Simulation summary

crystal & symmetry & case & method & remark & result & expt. \\
\hline
rhombohedral ordered Rb$_{0.5}$K$_{0.5}$Br & R$\bar{3}$m & - & r2SCAN+rVV10 & - & energy separation ΔE to the next valence band 0.00 eV & - \\
rhombohedral Mg$_3$TeO$_6$ & R$\bar{3}$ & O vacancy, 18f lattice site located at 0.03, 0.2, 0.4 & HSE06 & further charges may be stable & (+/2+) charge transition level above the VBM 2.35 eV; (+/2+) charge transition level below the CBM 2.75 eV; (0/+) charge transition level above the VBM 2.51 eV; (0/+) charge transition level below the CBM 2.59 eV & - \\
tetragonal ordered HgS$_{0.25}$Se$_{0.5}$Te$_{0.25}$ & P4mm & - & LDA & - & volume per atom 22.8 Å3/atom & - \\
tetragonal ordered Sr$_{0.5}$Ca$_{0.5}$Cl$_2$ & P4/nmm & superlattice, 2/2 stacking & PBEsol & doubtful & effective mass of electrons 0.83 m_0 & - \\
LaPO4 & P21/c & at 300 K & r²SCAN & - & κ$_{lat}$ (a axis) 4.3 W/m-K; lattice thermal conductivity along the b axis 3.2 W/m-K; lattice thermal conductivity along the c axis 3.7 W/m-K & thermal conductivity = 3.61 W/(m K) (polycrystal, 298 K, from thermal diffusivity) \\
Rb2Ga2P2S9 & Pmn21 & - & r2SCAN+rVV10 & - & ratio of bulk modulus to shear modulus 2.39; longitudinal sound velocity v$_L$ 3.26 km/s; shear-wave speed c$_s$ 1.69 km/s; mean acoustic wave velocity 1.89 km/s; Debye temperature θ$_D$ 188 K; κ$_{min}$ 0.41 W/m-K & - \\
monoclinic La$_2$W$_3$O$_{12}$ & C2/c & - & r²SCAN & - & Δa/a (%) per 1% ΔV/V 0.34; percent change in lattice parameter b per 1% change in volume 0.37; linear strain along c (%) per 1% increase in volume 0.30 & - \\
monoclinic Sc$_2$Se & C2/m & - & HSE06 & - & calculated band gap E$_g$ 0.00 eV & - \\
monoclinic La$_6$GeBi$_2$Te$_3$ & C2/m & - & r2SCAN+rVV10 & - & mean Bader charge on lanthanum atoms 1.55 e; mean Bader charge on germanium atoms -1.95 e; mean Bader charge on bismuth atoms -1.60 e; mean Bader charge on tellurium atoms -1.38 e & - \\
Fmmm Cs2P3(111) on R-3m NaTlO2(10-11) & - & - & r2SCAN+rVV10 with HSE06 band edges & - & band offset VBM(film) − VBM(substrate) 1.83 eV; band offset CBM(film) − CBM(substrate) 1.39 eV & - \\
GaTeF & Pnnm & at 300 K & r2SCAN+rVV10 & - & percentage ratio of third-order to harmonic forces under classical thermal sampling 19; percentage contribution of four-phonon processes to the scattering of heat-carrying phonons 24; Wigner coherence term as a percentage of total κ$_L$ 5 & - \\
monoclinic Ba$_3$MoO$_6$ & C2/m & - & SCAN0 & - & calculated min. direct gap 4.812 eV & - \\
spinel Y$_2$MgSe$_4$ & - & temp. 600 K & r2SCAN+rVV10 & - & percentage ratio of third-order to harmonic forces under classical thermal sampling 28; percentage contribution of four-phonon processes to the scattering of heat-carrying phonons 20; Wigner coherence term as a percentage of total κ$_L$ 9 & - \\
triclinic Rb$_6$AgF$_8$ & P$\bar{1}$ & - & r²SCAN & - & energy above the hull (EAH) 47 meV/atom; cohesive energy (E$_{coh}$) 3.51 eV per atom; density 4.17 g/cm³ & - \\
cubic IrPdCuAl & F$\bar{4}$3m & - & PBEsol & - & near-Fermi-level density of states (DOS, window half-width ≈ 0.2 eV) 0.377 states/eV per atom; mean Fermi speed 5.411 10⁵ m/s; arithmetic mean of the Voigt and Reuss shear moduli 79.33 GPa; Young's modulus (Voigt–Reuss–Hill average) 212.2 GPa; elastic modulus C$_{11}$ 271.2 GPa; elastic modulus C$_{12}$ 190.2 GPa & - \\
monoclinic Ba$_2$ZnGa & P2$_1$/m & - & r²SCAN & metallic, and in good metals electrons carry most of the heat & ratio of bulk modulus to shear modulus 1.91; longitudinal sound velocity v$_L$ 2.90 km/s; shear-wave speed c$_s$ 1.61 km/s; mean acoustic wave velocity 1.79 km/s; Debye temperature θ$_D$ 164 K; κ$_{min}$ 0.32 W/m-K & - \\
cubic LiIn$_3$Cl$_6$ & Fm$\bar{3}$m & - & r2SCAN + spin-orbit coupling & - & r2SCAN gap with SOC 2.96 eV & - \\
trigonal SiGe$_4$C & P3m1 & uniaxial [1$\bar{1}$00] strain of +2.25% & LDA & - & near-Fermi-level density of states (DOS, window half-width ≈ 0.2 eV) 0.086 states/eV per atom; elastic strain energy 3.915 meV/atom; σ (uniaxial, tension positive) 3.139 GPa & - \\
tetragonal Ba$_2$MnNbO$_6$ & I4/mmm & - & r2SCAN+U and HSE06 & - & clamped-ion dielectric permittivity ε(∞) 4.94; ionic dielectric constant 29.2; refractive index 2.22; n$_{max}$ − n$_{min}$ 0.150; sub-gap reflectivity R 0.144; clamped-ion polarisability 18.2 Å³ per formula unit & - \\
cubic SnO$_2$ & Pa$\bar{3}$ & vanadium on the Sn site & HSE06 & further charges may be stable & (0/+) charge transition level above the VBM 1.15 eV; (0/+) charge transition level below the CBM 1.42 eV & - \\
monoclinic Ca$_2$Mg$_3$Ni$_2$ & C2/m & - & r²SCAN & - & ΔH$_f$ -0.08 eV per atom & - \\
Li2Cu2US4 & C2/m & - & r²SCAN & - & Cu quadrupolar coupling constant C$_Q$ (absolute value) 1.94 MHz; highest nuclear quadrupole resonance frequency of copper 1.11 MHz & - \\
orthorhombic Y$_3$AlC$_3$ & Pmma & - & r2SCAN + spin-orbit coupling & The undoped crystal's own electrons and holes change the coefficient by 10 μV/K or more up to 10²¹ per cm³ at 300 K, up to 10²¹ at 600 K and up to 10²¹ at 900 K, and the second set's often at heavier doping and lower temperature too. Those values, of which some even have their sign reversed, hang on the overlap, and on giving electrons and holes the same relaxation time. r2SCAN can close a real gap. HSE06 gives these bands no gap & intrinsic carrier concentration n$_i$ at room temperature 3.2e+21 cm⁻³; intrinsic carrier concentration n$_i$ at T = 600 K 3.2e+21 cm⁻³; intrinsic carrier concentration n$_i$ at T = 900 K 3.3e+21 cm⁻³ & - \\
orthorhombic BiMg$_2$IrO$_8$ & Cmmm & - & r²SCAN & - & F$_{vib}$(50 K) 71 meV/atom; F$_{vib}$(100 K) 69 meV/atom; F$_{vib}$(200 K) 61 meV/atom; F$_{vib}$(298 K) 46 meV/atom; F$_{vib}$(600 K) -35 meV/atom; F$_{vib}$(1000 K) -198 meV/atom & - \\